First-principles data

Q: What does r2SCAN give for Sr3Ag5In6 (Pmmn)?
A: The Ag–In nearest-neighbor distance is 2.86 Å, the nearest-neighbour spacing d(Ag–Ag) is 2.94 Å and the Sr–Ag nearest-neighbor distance is 3.30 Å.

Q: What does HSE06 give for SrCaMnSe3 (Cmcm)?
A: The theoretical band gap E_g is 2.8 eV.

Task: estimate the r2SCAN+rVV10 result for I4/m Ta4N5(001) on Fm-3m SrS(100).
Answer: closest atomic contact across the interface 2.76 Å and interface dipole Δ 0.615 eV

Q: What does r2SCAN+rVV10 give for the tetragonal Ni3P(101)/orthorhombic GeF2(101) interface?
A: The closest atomic contact across the interface is 1.97 Å and the interface dipole Δ is 0.05 eV.

Task: estimate the r2SCAN result for LiBa3RuO6 (R-3c).
Answer: largest atomic magnetic moment 1.58 μ_B, saturation magnetisation μ_0M_s 0.00 T and E(lowest non-FM order) − E(FM) -20 meV per magnetic atom

Q: What does r2SCAN+rVV10 give for K2MnNp2Se6 (C2/m)?
A: The electron density-of-states effective mass is 18 m_0, the N_C (300 K) is 2e+21 cm^-3, the energy of the next same-spin conduction band above the lowest conduction band is 0.01 eV, the hole eff. mass is 14 m_0, the hole density-of-states effective mass is 11 m_0 and the effective DOS N_v (T = 300 K) is 8.7e+20 cm^-3.

Task: estimate the r2SCAN result for Sn3Tl on top of a-Al2O3 (remark: a learned potential made the glass).
Answer: separated-electrode WF 3.883 eV and rigid work of separation 0.463 J/m^2

Task: estimate the r2SCAN result for Ca5PdCd4 (P4/mmm).
Answer: formation energy -0.4 eV/atom

Q: What does r2SCAN+U give for K5NaCe2(SO4)6 (C2/m)?
A: The atomic volume is 14 Å³ per atom.
Experiment gives it a volume of 14.30 Å³/atom (173 K, diffraction).

Q: What does r2SCAN give for YRuGe2 (P21/m)?
A: The yttrium 4d density of states at the Fermi energy per eV per yttrium atom is 0.43, the ruthenium 4d density of states at the Fermi energy per eV per ruthenium atom is 0.34, the germanium 4s density of states at the Fermi energy per eV per germanium atom is 0.037 and the germanium 4p density of states at the Fermi energy per eV per germanium atom is 0.19.

Q: What does r2SCAN+rVV10 give for Ce2GeCl2 (P-3m1)?
A: The atomic volume is 29 Å³ per atom.

Task: estimate the r2SCAN result for LaIrO3 (Pnma) (at 300 K).
Answer: cutoff frequency for 50% of the phonon heat transport 62 cm⁻¹ and cutoff frequency for 90% of the phonon heat transport 169 cm⁻¹